First-principles data

Q: What does DFT (r2SCAN) give for MnGaSi (P4/nmm)?
A: The net moment is 0.0 μB/atom.

Task: estimate the DFT-PBEsol result for a two-dimensional (2D) nanosheet of FeBr2 (two layers, turned 180°, Br over a deeper Br).
Answer: density of states within about 0.2 eV of the Fermi level 0.901 states/eV per atom, spin polarisation near the Fermi level -100 % and largest spin moment on one atom 3.488 μB

Q: What does DFT-PBE give for Zr2RuPd (Fm-3m)?
A: The shear modulus is 30 GPa and the Young's modulus is 85 GPa.

Task: estimate the DFT (r2SCAN) result for CaNiO3 (R-3c).
Answer: density 4.86 g/cm³ and cohesive energy 4.86 eV/atom

Q: What does DD-r2SCANH with spin-orbit coupling give for ximengite (BiPO4)?
A: The calculated band gap is 6.3 eV.
Experimentally, BiPO4 (P21/c) has a band gap of 3.87 eV (powder, diffuse reflectance).

Task: estimate the DFT (r2SCAN) result for ScTaIr4Si2 (Amm2).
Answer: density 14.60 g/cm³, cohesive energy 7.07 eV/atom and states at Fermi level 0.567 per eV per atom

Q: What does r2SCAN+rVV10 give for AgBe2InTe4 (I-42m)?
A: The energy of formation is -0.3 eV/atom.

Q: What does DFT-PBEsol give for Rb4Br3F (Pm-3m) (remark: doubtful)?
A: The hole mass (harmonic mean over directions) is 6.025 m_e.